Calculated properties

formula  symmetry  case  observed  theory  remark  result
B2 CuPd  Pm-3m  -  volume = 13.34 Å³/atom (diffraction)  PBEsol  -  average volume per atom 13.0 A^3/atom
monoclinic Ag$_9$Au$_4$Li$_3$Te$_8$  C2, monoclinic  -  -  r2SCAN+rVV10  -  average volume per atom 23.1 A^3/atom
Pd3PbSnS2  R-3m  -  -  r²SCAN  -  E$_f$ -0.47 eV per atom
tetragonal O$_4$Rb$_4$Ti  I$\bar{4}$, tetragonal  -  -  HSE06  -  calculated energy band gap 3.60 eV
monoclinic Ge$_3$Mo$_8$Si$_3$TaV  C2, monoclinic  -  -  r²SCAN  -  average volume per atom 14.6 A^3/atom
Ba2CuReO6  Imm2  no spin  -  r²SCAN  -  ρ$_{calc}$ 7.49 g/cm^3; E$_{coh}$ 5.51 eV per atom
tetragonal F$_6$KNaPd  P4/nmm, tetragonal  -  -  HSE06  -  calculated energy band gap 4.30 eV
CsICl2  R-3m  temperature: 300, bands: hse06, carriers: holes, doping: 19  -  strained cells' stresses (r2SCAN+rVV10)  -  longitudinal elastic constant supplied to AMSET 28 GPa
cubic cesium fluorosilicate  Fm$\bar{3}$m, cubic  -  -  HSE06@PBE  -  calculated energy band gap 9.02 eV
tetragonal sodium zinc antimonide  P4/nmm, tetragonal  -  -  r²SCAN  -  E$_f$ -0.41 eV per atom
orthorhombic potassium tetrabromoindate  Pnna, orthorhombic  -  -  r2SCAN+rVV10  -  net spin moment 0.00 μB per atom
orthorhombic dicalcium silicide  -  -  density = 2.17 g/cm³ (PbCl2 type)  r2SCAN+rVV10  -  ρ$_{calc}$ 2.20 g/cm^3; formation energy with respect to competing phases -44 meV per atom; E$_{coh}$ 3.64 eV per atom
ZrNbC2  P4/mmm  1 + 1 superlattice  -  PBEsol  -  ρλ along the c-axis 9.285 10⁻¹⁶ Ω m²
cubic LiPt$_3$  Pm$\bar{3}$m, cubic  -  -  LDA  -  density of electronic states g(E) within roughly 0.2 eV on either side of the Fermi level 0.571 states/eV per atom; ⟨v$_F$⟩ 5.275 10⁵ m/s
Al4NAs3  I-42m  -  -  HSE06@PBE  -  calculated lowest direct bandgap 1.443 eV
rhombohedral sodium azide  -  -  -  PBEsol+D3(BJ)  -  hole effective mass (harmonic mean over directions) 2.173 m_0
tetragonal CCa$_2$P$_2$Ti$_2$  I4/mmm, tetragonal  -  -  a learned potential, which relaxed it where DFT didn't  -  volume after relaxation with a machine-learning potential only 17.79 A^3/atom; formation energy (MLIP relaxation, no DFT) -0.976 eV per atom; energy above hull (E$_{hull}$) from relaxation with only a machine learning interatomic potential 175 meV per atom
MgZnTe2  P63mc  -  -  PET-OMAD-S+D3(BJ) (machine-learned potential)  -  average volume per atom 29.4 A^3/atom
monoclinic Fe$_3$MnO$_7$Sr  Cc, monoclinic  -  -  r2SCAN+U  -  E$_f$ -2.02 eV per atom
monoclinic Ge$_4$S$_7$SeSr$_4$  P2$_1$, monoclinic  -  -  r2SCAN+rVV10  -  average volume per atom 23.9 A^3/atom
LuTaO4  P1  -  LuTaO4 (phase not stated): density = 9.75 g/cm³  PBE  -  ρ$_{calc}$ 8.993 g/cm^3; average nearest-neighbor distance 1.973 angstrom; cell length a 7.258 angstrom; b-axis lattice constant 7.261 angstrom; c-axis lattice parameter 7.680 angstrom
rhombohedral Ag$_2$Cl$_6$Ir  R$\bar{3}$, rhombohedral  -  -  vdW-DF3-opt2  -  net spin moment 0.00 μB per atom
cubic Co$_4$NbTi  F$\bar{4}$3m, cubic  neutral Ti$_{Nb}$ center, 24-atom cell, from the pure elements  -  SCAN  doubtful: it includes the strain energy of another functional's geometry  energy of formation -0.64 eV
monoclinic Br$_3$Li$_2$Na  Cc, monoclinic  -  -  r2SCAN, for one domain at 0 K  -  magnitude of d$_{33}$ along [001] 12.8 pC/N